[r²SCAN] tetragonal BaWO4: high-frequency relative permittivity = 3.27, lowest optical phonon frequency at Γ = 62 cm^-1, highest phonon frequency at Γ with the non-analytical term correction = 938 cm^-1
[r²SCAN] orthorhombic Li5AlCl8 (Cmmm): E_hull = 8 meV per atom, cohesive energy (E_coh) = 3.56 eV atom⁻¹, volumetric mass density = 2.16 g/cm^3
[HSE] TmMoO4 (C2/c) (remark: 4f moments left out): highest Mo on-site moment magnitude within atom-centered spheres = 0.48 Bohr magnetons
[HSE06 with spin–orbit coupling] LuGaO3 (P63cm), electrons: thermopower at 900 K for a doping level of 1e+18 cm⁻³ = -506 μV/K, thermopower at 900 K for a doping level of 1e+19 cm⁻³ = -311 μV/K, thermopower at 900 K for a doping level of 1e+20 cm⁻³ = -138 μV/K
[r2SCAN+rVV10] bilayer with ZnPS3 on top of ZrSSe: binding energy per unit area = 13.76 meV/Å², interlayer separation = 3.498 Å, interface dipole Δ = -0.089 eV
[r²SCAN] trigonal BiHfSbO6 (P-31c): band gap pressure coefficient = -8.6 meV/GPa, calculated band-gap deformation potential dE_g/d ln V = 1.16 eV, calculated dE_g^dir/d ln V = 1.16 eV, B = 136 GPa
[r²SCAN] rhombohedral YbHfP2 (R-3m): small-sphere absorption in water over the 400–700 nm range = 15 μm²/μm³, small-sphere absorption in water over the 700–1350 nm range = 8.7 μm²/μm³
[r²SCAN] tetragonal ScTiRuRh (P4mm): N(EF) = 0.25 per eV per atom
[DD-RSH-CAM] Dy₂O₃ (Ia3̄, No. 206), B atom occupying a Dy lattice site, position 8a, x/a = 0, y/b = 0, z/c = 0 (remark: 4f levels left out): ε(3+/4+) − Ev = 1.61 eV, Ec − ε(3+/4+) = 5.30 eV, ε(0/+) − Ev = 2.35 eV, Ec − ε(0/+) = 4.56 eV, ε(-/0) − Ev = 6.13 eV, Ec − ε(-/0) = 0.78 eV
[r²SCAN] monoclinic Hf2Zr3TiN6 (C2/m): ρλ along the worst axis = 8.75 ×10⁻¹⁶ Ω m²
[optB88-vdW] AlB2-type CrB2 (P6/mmm): bulk modulus B = 250 GPa; vs experiment: bulk modulus = 230 GPa (powder, high-pressure X-ray diffraction)
[r2SCAN+rVV10 shifted to the HSE06 gap] Cs3Na2NpCl9 (P-3m1): no(589 nm) = 1.72, refractive index along the c axis at 589 nm = 1.74
[r2SCAN+rVV10] trigonal BaMg2Bi2(0001)/hexagonal WS2(0001): ideal work of separation (W_sep) = 0.394 J/m2, shortest distance across the interface = 2.80 Å, interface dipole Δ = -0.206 eV
[PET-OMAD-S (machine-learned potential)] tetragonal Sr2MgLi (P4mm): c44 = 10.94 GPa, Hill-averaged Poisson ratio = 0.220, speed of sound (longitudinal, polycrystalline) = 3.427 km s⁻¹, transverse acoustic velocity vT in polycrystalline form = 2.054 km s⁻¹, θD from the mean sound velocity = 205.5 K
[r2SCAN+rVV10] tetragonal ZrH2(101)/layered LiNbO2(0001): shortest distance across the interface = 1.92 Å, interface dipole Δ = 2.25 eV
[r2SCAN+rVV10] Bi8Se3 (R-3m): shear modulus = 19.5 GPa, Young's modulus (Y) = 49.8 GPa, Poisson's ratio σ = 0.28, volumetric mass density = 8.91 g/cm^3, B = 33.8 GPa, universal elastic anisotropy index = 2.1
[r²SCAN] orthorhombic MgHf3Zn4 (Pmmm): plasma frequency = 3.00 eV, square root of the mean-square Fermi velocity = 3.26 ×10⁵ m/s, electrical resistivity times electron MFP = 20.1 ×10⁻¹⁶ Ω m², smallest principal plasma frequency = 2.72 eV, largest intraband plasma frequency = 3.46 eV, ρ × λ (best axis) = 16.6 ×10⁻¹⁶ Ω m²
[r²SCAN] tetragonal CuSn4 (P4/mmm): reflectance at 450 nm = 85 %, reflectance at 550 nm = 87 %, reflectance at 633 nm = 87 %, reflectance at 650 nm = 87 %
[r²SCAN] monoclinic La2CoRu (P21/m): shear modulus = 13.3 GPa, Young's modulus (Y) = 36.4 GPa, Poisson's ratio σ = 0.36, volumetric mass density = 7.33 g/cm^3, B = 42.9 GPa, universal elastic anisotropy index = 1.8
[r2SCAN and r2SCAN+rVV10] hexagonal WSe2 (P-6m2): ordinary refractive index = 3.624, refractive index nc (E ∥ c) = 2.105; vs experiment: WSe2 (P63/mmc): refractive index = 3.99 (at 1550 nm, in the basal plane, spectroscopic ellipsometry), refractive index = 4.5
[r2SCAN+rVV10] orthorhombic LaPdSb3 (Pbcm): C44 = 33.6 GPa, C55 = 38.1 GPa, C66 = 35.0 GPa
[r2SCAN+rVV10] a-(Al2O3)0.364(HfO2)0.343(SiO2)0.229(Nb2O5)0.064 (remark: a learned potential made the glass): gravimetric density = 4.889 g/cm^3, Young's modulus (Y) = 126.187 GPa, average cation CN = 5.023, mean nearest-neighbour bond distance = 1.892 Å, formation energy = -3.248 eV atom⁻¹
[r2SCAN+rVV10] orthorhombic NbOF3 (Cmcm): calculated band gap energy Eg of the free-standing monolayer = 3.16 eV
[r2SCAN+rVV10 shifted to the HSE06 gap] Ca(NH3)2(BH4)2 (Pbcn): n(0) = 1.59, high-frequency relative permittivity = 2.52, n(589 nm) = 1.60, Δn(λ → ∞) = 0.014, optical birefringence at 589 nm = 0.015, Abbe value = 52
[r²SCAN] monoclinic Pd2InF8 (C2/m), +1% uniaxial strain along [010]: N(E) within ~0.4 eV of EF = 0.222 states/eV per atom, ΔE vs. the undeformed cell = 0.440 meV per atom, σ (uniaxial, tension positive) = 1.272 GPa
[GGA-PBEsol] trigonal ordered Si0.5Sn0.5 (P-3m1), +2% uniaxial strain along [11-20]: ΔE vs. the undeformed cell = 3.177 meV per atom, σ (uniaxial, tension positive) = 1.821 GPa
[r²SCAN] tetragonal La2CoAl8 (P4/mmm) (remark: metallic, and in good metals electrons carry most of the heat): K/G = 1.26, longitudinal sound velocity = 6.20 km s⁻¹, sound velocity vT (shear mode) = 3.85 km s⁻¹, average acoustic velocity = 4.24 km s⁻¹, Debye temperature = 468 K, amorphous limit of the lattice thermal conductivity = 1.1 W m⁻¹ K⁻¹
[mTASK] monoclinic C4H10Se (P21): direction-averaged hole mass mh (harmonic mean) = 5.831 m0
[GGA-PBEsol] orthorhombic Sr2MgGa7 (C222): volume = 21.0 A^3/atom
[GGA-PBEsol] rhombohedral YSc5AlN7 (R3m), -3% uniaxial strain along [1-100]: volume = 11.0 A^3/atom
[r2SCAN+rVV10] tetragonal La2GaSb4 (P-4m2): bulk modulus B = 59 GPa
[r2SCANh] monoclinic Cd2SnO4 (C2/m): calculated Eg^dir = 1.888 eV